First-principles data

Crystal; Symmetry; Case; Method; Remark; Result; measured
Ca2AuAs; P21/m, no. 11; -; HSE; -; "calculated smallest direct band-gap energy E_g,dir 1.34 eV; calculated SOC-corrected band gap 0.83 eV"; -
ZnCo2O4; Fd-3m; -; r²SCAN; -; net magnetic moment μ 0.00 μB/atom; -
Sr2MgTeO6; C2/m; -; r²SCAN; -; "Te–O nearest-neighbor distance 1.92 Å; Mg–O nearest-neighbor distance 2.06 Å; Sr–O nearest-neighbor distance 2.57 Å"; -
LuMoO4Cl; P-1, no. 2; -; r²SCAN; -; "electron effective mass along an axis tilted 18 degrees from [1−1−1] 1.4 m₀; electron effective mass along an axis tilted 18 degrees from [1−11] 2.2 m₀; electron effective mass along an axis tilted 21 degrees from [11−1] 2.7 m₀"; -
Pd(001)/C54-structured TiSi2(111) interface; -; -; r²SCAN+rVV10; this method failed its lab check; "interface separation energy 4.37 J/m2; effective work of adhesion min(W_sep, 2γ_metal) 4.20 J/m2; equilibrium contact angle 0 °"; -
Li2CrInO4; C2/m; -; PBEsol+DMFT; -; calculated E_g 2.99 eV; -
YSc2In2N5; C2/c, no. 15; -; r²SCAN; -; ΔH_f -1.24 eV per atom; -
Ti5In2Sb; I4/mmm, no. 139; -; r²SCAN; -; "Re ε_r at 633 nm wavelength -2.1; ε_2 at 633 nm 23"; -
TaFeCoPt; Pmmm, no. 47; -; r²SCAN; -; "Re ε_r at 633 nm wavelength 17; ε_2 at 633 nm 38"; -
LaPt3As; P4/nmm, no. 129; -; r²SCAN; -; worst-axis ρ_0λ 22.0 ×10⁻¹⁶ Ω m²; -
cubic TiS2; Fd-3m; -; r²SCAN; "has imaginary modes; without LO-TO splitting"; top zone-centre optical mode 382 cm^-1; -
ScMnRh2; Fm-3m, no. 225; -; r²SCAN; -; "average QTAIM charge of Sc 1.58 e; average QTAIM charge of Mn 0.69 e; average QTAIM charge of Rh -1.13 e"; -
Ag3BO3; R-3c; Si on B's site; HSE; -; "trap level E_t − E_v (+1/-1) 1.76 eV; trap depth E_c − E_t (+1/-1) 0.45 eV"; -
Li2PbTeO6; Pnn2, no. 34; -; r²SCAN; -; "EFG V_zz (Pb) -13.9 ×10²¹ V/m²; η_Q(Pb) 0.01; EFG V_zz (Te) -4.87 ×10²¹ V/m²; η_Q(Te) 0.18"; -
kappa-aluminum trifluoride; -; electrons as charge carriers; r²SCAN with spin–orbit coupling; -; "peak relaxation-time-normalized power factor at 300 K 3.1 ×10¹⁰ W/(m K² s); peak relaxation-time-normalized power factor at 600 K 9.4 ×10¹⁰ W/(m K² s)"; -
ordered HfS1.4Se0.6; Cm, no. 8; -; HISS; -; calculated E_g 1.94 eV; -
TaPd2P2; P-3m1, no. 164; -; GGA-PBEsol; -; lowest Γ-point phonon frequency excluding acoustic modes (imaginary reported as negative) 118.2 cm^-1; -
KLa2AlSe5; I4/mcm, no. 140; -; r²SCAN; -; calculated E_g 1.14 eV; -
Pb6SSeTe4; P3m1, no. 156; -; r²SCAN+rVV10; -; lowest Γ-point phonon frequency excluding acoustic modes (imaginary reported as negative) 22.31 cm^-1; -
Rb4ScHf2SnSbO12; P3m1, no. 156; -; GGA-PBEsol; -; cell volume per atom 14.0 Å³/atom; -
Ti8Fe3Ni; P422, no. 89; constrained to the Zr8Fe3Ni lattice; r²SCAN; -; lowest Γ-point phonon frequency excluding acoustic modes (imaginary reported as negative) 38.51 cm^-1; -
Fd-3m Bi2Ru2O7(100) on Fd-3m LuRh2(100); -; -; r²SCAN+rVV10; -; shortest film–substrate distance 2.06 Å; -
cubic ZnGa2O4(100) deposited on tetragonal BaTiO3(100); -; -; r²SCAN+rVV10; -; "shortest film–substrate distance 1.85 Å; potential step due to the interface dipole -0.127 eV"; -
Fe2As/β-Ga2O3(100) Schottky junction; -; -; r²SCAN with HSE06 band edges; this method failed its lab check; "Φ_Bn 0.95 eV; Φ_Bp 3.23 eV"; -
Sc2PtCuGa4 (102) surface; Amm2, no. 38; outermost layer a half layer of Sc, subsurface 2 Ga; r²SCAN; -; work function Φ 4.20 eV; -
PuHBrCl; R3m, no. 160; -; r²SCAN+rVV10; -; "hull distance 0.0 meV atom⁻¹; cohesive energy per atom 3.93 eV per atom; mass density 6.75 g/cm^3; DFT+SOC formation energy -1.700 eV per atom"; -
P-3m1 Ti2O(0001) on Pm-3m ScPd3(111), fit 3; -; -; r²SCAN+rVV10; -; "work of separation per unit area 4.78 J/m2; shortest film–substrate distance 2.68 Å; contact potential difference 0.217 eV"; -
CaB5O8(OH)·H2O; P21/c, no. 14; F atom occupying an O lattice site, 4e (0.21, 0.07, 0.07); HSE; -; "trap level E_t − E_v (+1/-1) 3.94 eV; trap depth E_c − E_t (+1/-1) 3.39 eV"; -
gallium orthotantalate; C2/m, no. 12; -; HSE; -; cell volume per atom 12.4 Å³/atom; -
Ba2Mg2Bi3; C2/m, no. 12; -; r²SCAN+rVV10; -; "conduction-band density-of-states effective mass 0.43 m₀; conduction band effective density of states N_c at 300 K 7.2e+18 per cm³; ΔE to next CB 0.48 eV; hole effective mass 0.42 m₀; valence band DOS mass 0.98 m₀; N_V (300 K) 2.4e+19 per cm³"; -
orthorhombic SrGd2O4(001)/tetragonal BaTiO3(110) heterostructure; -; -; r²SCAN+rVV10 with HSE06 band edges; 4f levels left out; "VBO (SrGd2O4 relative to BaTiO3) 0.105 eV; CBO (SrGd2O4 relative to BaTiO3) 1.91 eV"; -
ordered Mg0.5Zn0.5O; R3m, no. 160; -1.5% biaxial strain parallel to (0001), zero out-of-plane strain; PBEsol+D3; -; calculated smallest valence-to-conduction band gap at the same k-point 1.631 eV; Mg0.5Zn0.5O (alloy, P63mc): band gap = 4.5 eV (film)